First-principles data

| Compound | Symmetry | Case | Theory | Result | lab value |
|---|---|---|---|---|---|
| In3PtLa | I4mm, tetragonal | - | BEEF-vdW | calculated VBM–CBM gap 0.00 eV | - |
| vanadium monotelluride | Cmcm, orthorhombic | +2% equibiaxial strain in (001) | PBEsol | cell volume per atom 20.8 Å3/atom | unstrained VTe (P63/mmc): volume 20.61 Å³/atom (diffraction) |
| Hf3O3N2 | Cm, monoclinic | - | r²SCAN | formation energy -2.93 eV atom⁻¹ | - |
| Na2MnN2 | Ibam | - | r²SCAN shifted to the HSE06 gap | refractive index in the long-wavelength limit 2.33; electronic part of the relative permittivity (εel) 5.41; refractive index n (λ = 589 nm) 2.52; long-wavelength Δn 0.784; birefringence (λ = 589 nm) 0.929; photon energy hν at the 1 per micron onset of direct absorption 2.63 eV | - |
| Al2Pt4ZrHf | P-6m2, hexagonal | - | r²SCAN | Hf 5d orbital occupancy per atom 2.8; occupied Hf 5d band centre relative to EF -3.01 eV; Zr 4d orbital occupancy per atom 2.9; occupied Zr 4d band centre relative to EF -2.78 eV; Pt 5d orbital occupancy per atom 8.9; occupied Pt 5d band centre relative to EF -3.97 eV | - |
| ZnTiSb2O6 | P1 | - | r²SCAN | energy above the convex hull 77 meV per atom; cohesive energy of the solid 4.79 eV atom⁻¹; mass per unit volume 5.54 g cm⁻³; formation energy with SOC -1.951 eV atom⁻¹ | - |
| AlIn5N4P2 | R3, rhombohedral | - | r²SCAN | cell volume per atom 17.6 Å3/atom | - |
| RuMg3Sc2 | P4/mmm, tetragonal | - | r²SCAN | unsigned quadrupole coupling constant (QCC) of Ru 74.9 MHz; highest zero-field quadrupole resonance frequency of the Ru nuclei 22.5 MHz | - |